HgBrCl in P212121, #19
functional: DD-r²SCANH with spin-orbit coupling
calculated band gap: 4.48 eV

AcAg in Pm-3m, #221
functional: r²SCAN
calculated band gap: 0.00 eV

lead hafnium oxide (PbHfO3) in Pm-3m, #221, with the lattice vectors of PbTiO3
functional: GLLB-SC
calculated band gap: 4.50 eV
experiment: unstrained PbHfO3 (perovskite, Pbam): band gap = 3.4 eV (optical measurement)

ZrTaC2 in P4/mmm
functional: WC
calculated band gap: 0.00 eV

In2GaAlP2As2 in Pm, #6
functional: PBE0@PBE
calculated band gap: 1.81 eV

NiGeS in Pca21
functional: HSE
calculated band gap: 0.39 eV

CuAu-ordered Ga2PAs, biaxial ε∥ = -3%, (001) plane
functional: LDA
calculated band gap: 0.79 eV
experiment: unstrained GaP0.5As0.5 (alloy, F-43m): band gap = 2.05 eV

zircon (ZrSiO4)
functional: PBE0
calculated band gap: 7.27 eV
experiment: band gap = 7.1 eV (estimate from synchrotron-excited luminescence spectra)

Ca2MgAsN in Ima2, #46
functional: HSE
calculated band gap: 1.73 eV

rock-salt calcium monosulfide in Fm-3m, #225, 2 GPa
functional: GW (G₀W₀@PBE)
calculated band gap: 3.93 eV
experiment: CaS (Fm-3m) at ambient pressure: band gap = 4.5 eV

hafnium zirconate (HfZrO4) in Pc, #7, 7.5 GPa
functional: HSE03
calculated band gap: 5.52 eV

CoAuO2 in P63/mmc, #194
functional: HSE
calculated band gap: 1.46 eV